Calculated properties

RhSnTcTi (space group F-43m) / hybrid DFT (HSE06) / computed E_g^dir 0.51 eV / computed band-gap energy (incl. SOC) 0.43 eV / computed smallest direct gap including spin–orbit coupling (SOC) 0.51 eV
AuCa5Pd2 (space group I4/mcm), (101) facet, a half-occupied layer of Ca termination above Ca and Pd / DFT (r2SCAN) / surface energy σ 0.70 J m-2
Cd2HgSeTe2 (space group Cmc2_1), Te vacancy defect, under the most favorable growth conditions for the defect / r2SCAN+rVV10 with HSE06 band edges (remark: further charges may be stable) / E_form (E_F at midgap) 1.56 eV
B2CaGa2O7 (space group R32) / r2SCAN + spin-orbit coupling / valence-band spin splitting Δ_v 0.00 meV / SOC-induced conduction-band spin splitting 0.00 meV
Al4La4Li10O20SiSr (space group Cm) / an estimate of Ce³⁺'s light (PBEsol ΔSCF and a learned potential's force constants, scaled to measurement) / estimated Ce³⁺ 5d→4f emission energy 2.99 eV
AuNiSn8 (space group C222) / DFT (PBEsol) / volume per atom 23.5 Å³/atom
Hf3NbRh6Y2 (space group I4mm) / DFT (PBEsol) / formation energy from the elements -0.74 eV atom⁻¹
strontium peroxide (SrO2) (space group C2/c) / DFT (r2SCAN) / elastic stiffness constant C11 147 GPa / elastic stiffness constant C12 59.3 GPa / elastic stiffness constant C13 69.0 GPa / elastic stiffness constant C22 94.1 GPa / elastic stiffness constant C23 28.8 GPa / elastic stiffness constant C33 115 GPa
ordered Sr0.5Ca0.5P (space group P-62m), temperature: 600 K / r2SCAN+rVV10 / median mean free path of heat-carrying phonons 19 nm / median v_g of heat-carrying phonons 3.0 km/s / median heat-carrier lifetime 5.5 ps
Ag2Sc2Y (space group Cmcm) / DFT (r2SCAN) / free-carrier plasma energy without interband screening 3.39 eV / minimum principal-axis bare plasma energy ħω_p,min 2.63 eV / lowest plasmon energy 11.48 eV / −ε_1/ε_2 at 633 nm 0.28 / solar-weighted absorptance of an optically thick sample 42 % / visible light transmission (VLT) through a 10 nm film 40 %
K4O12SrU3 (space group Im-3m) / DFT (r2SCAN) / energy above hull (E_hull) 0.0 meV per atom / cohesive energy E_c 5.82 eV atom⁻¹ / density 5.80 g cm⁻³ / E_form (SOC) -3.075 eV atom⁻¹
CaLa5Zn4 (space group P4/mmm) / DFT (r2SCAN) / mean Ca Bader volume 25.0 Å^3 / mean La Bader volume 30.8 Å^3 / mean Zn Bader volume 28.3 Å^3
BiO6RuSb (space group P-31c) / DFT (r2SCAN) / highest spin moment in any atom-centred sphere 1.13 Bohr magnetons
Ba2LaO6Pa (space group P2_1/c) / DFT (r2SCAN) / volume per atom 17.9 Å³/atom
Co5Y (space group Imma) / DFT (r2SCAN) / site magnetic moment (max.) 1.86 Bohr magnetons / net magnetization 1.11 T / abs(P(E_F)) 61 % / energy advantage of parallel spin alignment over the best alternative arrangement 86 meV per magnetic atom; vs experiment: Co5Y (CaCu5 type, P6/mmm): saturation magnetisation = 1.06 T (298 K); Co5Y (P6/mmm): ordered moment = 1.77 μB (for Co, polarized neutron diffraction)
InMg3Pd4 (space group I4/mmm) / DFT (r2SCAN) / formation energy from the elements -0.71 eV atom⁻¹
cobalt sulfate (CoSO4) (space group P3_121) / hybrid DFT (HSE06) / computed E_g^dir 5.20 eV
AgAu6Cu2 (space group C2/m) / DFT (r2SCAN) / abs. cross section per particle volume (small sphere in water, 400–700 nm) 32 μm²/μm³ / abs. cross section per particle volume (small sphere in water, 700–1350 nm) 1.0 μm²/μm³
MnPtSe4 (space group P-1) / MS0 (remark: doubtful: it includes the strain energy of another functional's geometry) / formation energy from the elements -0.45 eV atom⁻¹
beryllium sulfide (BeS) (space group P-3m1), (0001)-plane biaxial strain: -2% / rVV10 / frequency of the lowest Γ-point optical mode (negative values denote imaginary frequencies) 161.7 cm⁻¹
AuIrNb6 (space group Pm-3) / DFT (r2SCAN) / unscreened plasma frequency 2.98 eV / √⟨v_F²⟩ 2.71 ×10⁵ m/s / ρ_0 × λ 16.6 ×10⁻¹⁶ Ω m²
TaAu3 (space group P-6m2) / MACE-MPA-0 (machine-learned potential) / formation energy from the elements 0.01 eV atom⁻¹
Fe4PdRh3 (space group P4/nmm) / DFT (r2SCAN) / net magnetic moment μ 2.07 μB/atom
Cs2KFeF6 (space group Fm-3m) / r2SCAN+U / ∂E_g/∂p -13.7 meV/GPa / computed volumetric deformation potential of the energy gap 0.55 eV / computed slope of the minimum direct gap vs. ln(V/V_0) -1.85 eV / volume scaling exponent of the magnetic moment 0.00 / bulk modulus under hydrostatic loading 40.0 GPa